{"compound": "tetragonal SrCdCr2O8", "space_group": "I-4m2", "method": "HSE06", "calculated E_g [eV]": 3.9}
{"compound": "Rb4HgF7", "space_group": "C2/m", "method": "r²SCAN", "m_h* (∥ b) [m_0]": 0.96, "hole effective mass at 6° from the normal to the bc plane [m_0]": 35}
{"compound": "tetragonal Ti3WFe2", "space_group": "P4/mmm", "method": "EAM (force field)", "volume per atom [Å3/atom]": 15}
{"compound": "monoclinic CuC4ONH7Cl(100) slab", "space_group": "C2/m", "system": "outermost layer O (out of CuC2ONH2), subsurface H (out of 3 H), C, CH2, 2 H (out of 3 H), CuC2NH2 (out of CuC2ONH2) and 2 Cl", "method": "r2SCAN+rVV10", "surface energy [J/m^2]": 0.1}
{"compound": "tetragonal Sr2Pt3InGe4", "space_group": "P-4m2", "method": "r²SCAN", "hyperbolic bandwidth [eV]": 0.00, "⟨ε_2^inter⟩ (800–2500 nm)": 27}
{"compound": "Ta6Nb", "space_group": "R-3", "method": "r²SCAN", "elastic tensor component C11 [GPa]": 283, "elastic tensor component C12 [GPa]": 158, "elastic tensor component C13 [GPa]": 153, "elastic tensor component C33 [GPa]": 292, "elastic tensor component C44 [GPa]": 58.6, "elastic tensor component C14 [GPa]": 2.5}
{"compound": "SrV3O7", "space_group": "Pmmn", "method": "r2SCAN+U", "calculated E_g^dir [eV]": 2.21}
{"compound": "CaVO2", "space_group": "R-3m", "method": "r2SCAN+U", "splitting between the top valence band and the next same-spin band [eV]": 0.00}
{"compound": "orthorhombic La5NiAu2", "space_group": "Pbam", "method": "r²SCAN", "calculated SOC-corrected band gap [eV]": 0.00}
{"compound": "Fm-3m Co(100) on F-43m GaP(100)", "method": "r2SCAN+rVV10", "shortest interfacial contact distance [Å]": 2.23, "interface dipole potential [eV]": -1.67}
{"compound": "monoclinic AsS", "space_group": "C2/c", "system": "at 4.5 GPa", "method": "GW (G0W0 from r2SCAN)", "calculated E_g [eV]": 1.5, "experiment": "AsS (α-realgar, P21/c) at ambient pressure: band gap = 2.4 eV"}
{"compound": "TlAuBr3", "space_group": "Cmc21", "method": "r2SCAN+rVV10", "CIE L*": 51, "CIE a*": 1, "CIELAB b*": 8, "C*": 8}
{"compound": "orthorhombic CaScNi2Si4", "space_group": "Amm2", "method": "r²SCAN", "Sc quadrupolar coupling constant C_Q (absolute value) [MHz]": 11.2, "position of the highest-frequency peak in the scandium NQR spectrum [MHz]": 2.36}
{"compound": "tetragonal Ag2ZnBr4", "space_group": "I-42m", "method": "r2SCAN+rVV10", "electron occupation of the 4d subshell per silver atom": 9.9, "occupied Ag 4d band centre relative to the VBM [eV]": -2.13, "electron occupation of the 3d subshell per zinc atom": 10, "occupied Zn 3d band centre relative to the VBM [eV]": -6.26, "electron occupation of the 4p subshell per bromine atom": 5.6, "occupied Br 4p band centre relative to the VBM [eV]": -2.49}
{"compound": "Pt2CuIn", "space_group": "P4/mmm", "method": "r²SCAN", "optical reflectivity R at 450 nm [%]": 54, "optical reflectivity R at 550 nm [%]": 56, "optical reflectivity R at 633 nm [%]": 59, "optical reflectivity R at 650 nm [%]": 60}
{"compound": "orthorhombic BaCuScS3(011) slab", "space_group": "Cmcm", "method": "r²SCAN", "surface energy [J/m^2]": 0.6}
{"compound": "antifluorite Na2Se", "method": "LAK", "heat of formation [eV atom⁻¹]": -1.3, "experiment": "formation enthalpy = -343 kJ/mol (reaction calorimetry in liquid ammonia)"}
{"compound": "Ca3Rh4Sn2", "space_group": "C2/m", "system": "119Sn Mössbauer spectrum", "method": "r²SCAN", "Sn Mössbauer isomer shift with respect to CaSnO3 or SnO2 [mm/s]": 1.69, "tin quadrupole splitting Δ [mm/s]": -1.75, "Sn-site V_zz [×10²¹ V/m²]": 20.8, "(V_xx − V_yy)/V_zz at the Sn site": 0.30}
{"compound": "Pb(SCN)Cl", "space_group": "Pnma", "method": "r²SCAN", "hydrostatic bulk modulus [GPa]": 29.9}
{"compound": "monoclinic BiSe2", "space_group": "C2/m", "method": "rev-vdW-DF2", "heat of formation [eV atom⁻¹]": -0.3}
{"compound": "hexagonal Sr2(NO3)(OH)3", "space_group": "P-62m", "system": "Sr-site Pm (PmSr)", "method": "r2SCAN with HSE06 band edges", "remark": "further charges may be stable", "number of unpaired spins in the +1 charge state (4f electrons not counted)": 0.00, "number of unpaired spins in the 0 charge state (4f electrons not counted)": 1}
{"compound": "SiSe2(110)/NdS2(100) heterointerface", "method": "r2SCAN+rVV10 with HSE06 band edges", "remark": "4f levels left out", "valence band offset (film relative to the substrate) [eV]": -1.14, "conduction band offset (film relative to the substrate) [eV]": 0.50}
{"compound": "rhombohedral AcScGa2O6", "space_group": "R-3", "method": "r²SCAN", "electron effective mass in the ab plane [m_0]": 0.40, "m_e* along c [m_0]": 0.43}
{"compound": "monoclinic CsLuW2O8", "space_group": "P2/c", "system": "at 600 K", "method": "r²SCAN", "κ_L along a [W/m·K]": 0.53, "phonon thermal conductivity along b [W/m·K]": 1.3, "lattice thermal conductivity along the c axis [W/m·K]": 1.9}